DFT results

Measurements on SnS (Pnma) find a volume of 24.31 Å³/atom (diffraction). optB86b-vdW gives β-SnS (Cmcm, orthorhombic) a volume of 24 Å³/atom. When unstrained InP (F-43m) is measured, the volume is 25.27 Å³/atom (diffraction). MACE-MPA-0 (machine-learned potential) gives zinc-blende InP (F-43m) (+1% biaxial strain in the (110) plane) a volume of 27 Å³/atom. PBE gives IrOsYB2 (F222, orthorhombic) a volume of 15 Å³/atom. In the lab, SiO2 (P41212) shows a volume of 14.40 Å³/atom (338 K, diffraction). PBE gives alpha-cristobalite SiO2 (P41212) a volume of 15 Å³/atom.